LaRhTe [F-43m] was studied in r2SCAN meta-GGA, where its lowest Γ-point phonon frequency excluding acoustic modes (imaginary reported as negative) equals 81.81 cm-1.
Within B3PW91, Ag2Al2S2TeSe [P1] is found to have a calculated VBM–CBM gap of 2.79 eV.
molybdomenite (PbSeO3) was studied in r2SCAN shifted to the HSE06 gap, where its refractive index at 589 nm at 20° to the c axis equals 2.09, its b-axis refractive index at 589 nm equals 2.15 and its index of refraction at 36° to the a-axis for a wavelength of 589 nm equals 2.21. In experiments on PbSeO3 (P21/m), the refractive index is 2.12 (mineral optics).
a film of monoclinic Ca3V2O8 (100) on monoclinic Ta2O5 (100) was studied in r2SCAN+rVV10 with HSE06 band edges, where its VBM of the film relative to the substrate equals 0.20 eV and its CBM of the film relative to the substrate equals 0.52 eV.
Within r2SCAN+rVV10, NaRe2O2Cl6 [Immm] is found to have an average Na Bader charge of 0.90 e, an average Re Bader charge of 2.04 e, an average O Bader charge of -0.97 e and an average Cl Bader charge of -0.51 e.
Within r2SCAN+SOC, SnSe3 [P2_1/m] (remark: The undoped crystal's own electrons and holes change the coefficient by 10 μV/K or more up to 10²⁰ per cm³ at 300 K, up to 10²⁰ at 600 K and up to 10²¹ at 900 K, and the second set's often at heavier doping and lower temperature too. Those values hang on the overlap, and on giving electrons and holes the same relaxation time. r2SCAN can close a real gap. HSE06 gives these bands no gap) is found to have a Seebeck coeff. (intrinsic, 3rd most conductive direction, 900 K) of -31 uV/K.
Pm-3n Mo3Si(100) on Fm-3m CaTe(100) was studied in r2SCAN+rVV10, where its shortest interfacial contact distance equals 2.72 angstrom and its interface dipole barrier equals 0.80 eV.
Within PET-OMat-S (machine-learned potential), Be2Zn [Fd-3m] is found to have an incompressibility of 107 GPa.
NbFe4Al [F-43m] was studied in r2SCAN meta-GGA (remark: metallic, and in good metals electrons carry most of the heat), where its Pugh's ratio B/G equals 1.60, its vl equals 6.20 km s⁻¹, its vt equals 3.62 km s⁻¹, its average sound velocity equals 4.02 km s⁻¹, its Debye characteristic temperature equals 508 K and its κL,min equals 1.3 W/(m K).
Within r2SCAN meta-GGA, Hg2Mo2O7 [P-1] is found to have a single-crystal elastic constant C45 of -4.2 GPa, a single-crystal elastic constant C46 of 0.0 GPa and a single-crystal elastic constant C56 of -3.2 GPa.
Within r2SCAN+rVV10 with HSE06 band edges, the point defect S_Mo in MoSeS [P-3m1] (growth conditions giving the lowest defect formation energy) (remark: further charges may be stable) is found to have a formation energy at the VBM for charge state +2 of 4.24 eV, a formation energy at the VBM for charge state +1 of 3.94 eV, a formation energy at the VBM for charge state 0 of 3.70 eV, a formation energy at the VBM for charge state -1 of 4.38 eV and a formation energy at the VBM for charge state -2 of 5.58 eV.
The point defect Va_Ba in BaZn(CO3)F2 [P6_3/m] was studied in r2SCAN with HSE06 band edges, where its zero-phonon line (ZPL) for electron capture at q = -1 equals 5.45 eV, its Franck–Condon shift for electron capture at charge -1 equals 1.24 eV, its average phonon energy ⟨ħω⟩ for electron trapping at a defect of charge -1 equals 71 meV, its Huang–Rhys factor (lower bound) for electron capture in the -1 charge state equals 17.4, its classical barrier for nonradiative electron capture in the -1 charge state equals 3.55 eV and its luminescence band maximum for radiative capture of an electron by the defect with charge -1 equals 4.20 eV.
Within r2SCAN meta-GGA, Rh4PtGa5 [P4/mmm] (remark: metallic, and in good metals electrons carry most of the heat) is found to have a Pugh's ratio B/G of 4.49, a vl of 4.81 km s⁻¹, a vt of 1.99 km s⁻¹, an average sound velocity of 2.25 km s⁻¹, a Debye characteristic temperature of 280 K and a κL,min of 0.85 W/(m K).
Within HSE06+SOC, conduction electrons in CaPO3F·2H2O [P-1] is found to have a Seebeck coefficient at 600 K and a carrier concentration of 1e+18 cm⁻³ of -500 uV/K, a Seebeck coefficient at 600 K and a carrier concentration of 1e+19 cm⁻³ of -304 uV/K and a Seebeck coefficient at 600 K and a carrier concentration of 1e+20 cm⁻³ of -129 uV/K.
inverse trirutile V2WO6 was studied in r2SCAN+U, where its enthalpy of formation equals -2.42 eV/atom.
Within r2SCAN meta-GGA, Mg3Ag6In [P2_1/m] is found to have an rms group velocity of electrons at the Fermi energy of 11.26 10⁵ m/s, an a-axis plasma frequency of 6.45 eV, an unscreened plasma frequency along b of 7.35 eV and a c-axis plasma energy ħω_p of 6.28 eV.
Ta6Fe5Co [Immm] was studied in r2SCAN meta-GGA, where its calculated VBM–CBM gap equals 0.00 eV.
ZnPtSbO6 [P-31c] was studied in r2SCAN meta-GGA, where its logarithmic volume derivative of the magnetic moment equals 0.19 and its incompressibility K equals 139 GPa.
Pb2SnSe3 [Pmmn] was studied in HSE06 hybrid DFT, where its volume per atom equals 28.7 Å³/atom.
Within r2SCAN+U, LaCrRuO6 [P-1] (remark: without LO-TO splitting) is found to have a highest-frequency Γ mode without LO–TO splitting of 711 cm-1.
Sc3Ga4Al2 [C2/m] was studied in r2SCAN meta-GGA, where its volume per atom equals 17.7 Å³/atom.
Li5Ca2Zn12 [R-3m] was studied in r2SCAN+rVV10, where its enthalpy of formation equals -0.21 eV/atom.
Within r2SCAN+rVV10, orthorhombic SrCaGe (100)/rhombohedral Ga2O3 (10-11) is found to have an interface separation energy of 2.32 J/m², a shortest interfacial contact distance of 2.17 angstrom and an interface dipole barrier of -2.55 eV.
Within r2SCAN with HSE06 band edges, the point defect Si_Ga in Ga4TiO8 [C2/m] (Wyckoff site 4i, x = 0.46, y = 0, z = 0.29) (remark: further charges may be stable) is found to have a ZPL for capture of a valence-band hole (initial charge state 0) of 3.49 eV, a lattice relaxation energy for hole capture by the 0 charge state of 0.89 eV, an avg. phonon energy (h⁺ capture at q = 0) of 76 meV, a lower-bound Huang-Rhys factor for capture of a hole by the defect with charge 0 of 11.6, a classical barrier ΔEb for non-radiative hole capture in the 0 charge state of 1.90 eV and an emission maximum assuming radiative hole capture by a center of charge 0 of 2.60 eV.
Pd2NiSn4 [R-3m] was studied in SevenNet-l3i5 (machine-learned potential), where its incompressibility equals 84 GPa.
C2H12F6N6Ti [C2/m] (4 GPa) was studied in HSE06+D3(BJ), where its calculated VBM–CBM gap equals 4.09 eV.
Within r2SCAN+SOC, electrons in Ba2Ca2BiSbO [I4mm] (remark: The undoped crystal's own electrons and holes change the coefficient by 10 μV/K or more up to 10¹⁸ per cm³ at 600 K and up to 10¹⁹ at 900 K, and the second set's often at heavier doping and lower temperature too. Those values hang on the gap, and on giving electrons and holes the same relaxation time. r2SCAN usually makes a gap too narrow. HSE06 gives these bands a gap of 0.39 eV) is found to have a Seebeck coefficient at 900 K and a carrier concentration of 1e+18 cm⁻³ of -31 uV/K, a Seebeck coefficient at 900 K and a carrier concentration of 1e+19 cm⁻³ of -163 uV/K and a Seebeck coefficient at 900 K and a carrier concentration of 1e+20 cm⁻³ of -121 uV/K.
a Co2P contact to 4H-SiC (0001) was studied in r2SCAN with HSE06 band edges (remark: this method failed its lab check), where its barrier height ΦBn equals 1.29 eV and its barrier height ΦBp equals 1.85 eV.
The (001) surface of V6Ni20ZnGa [P21/m] was studied in r2SCAN meta-GGA, where its work function φ equals 4.78 eV.
Within r2SCAN meta-GGA, Fr2CuCl5 [P4/mmm] (+1.5% biaxial strain in the (001) plane) is found to have a density of states N(E) averaged over approximately EF ± 0.2 eV of 0.399 states/eV per atom, a spin polarisation near the Fermi level of 63.34 %, a strain energy of 0.475 meV atom⁻¹ and a mean in-plane stress σ∥ (positive = tensile) of 0.261 GPa.
NiSO4 [Cmcm] was studied in HSE06 hybrid DFT, where its calculated direct band gap equals 5.25 eV.
amorphous aluminum germanium oxide (Ge/(Al+Ge) = 0.41) was studied in r2SCAN+rVV10 (remark: a learned potential made the glass), where its mean Z*_Al equals 2.84 e, its mean Z*_Ge equals 3.38 e and its mean Z*_O equals -1.80 e.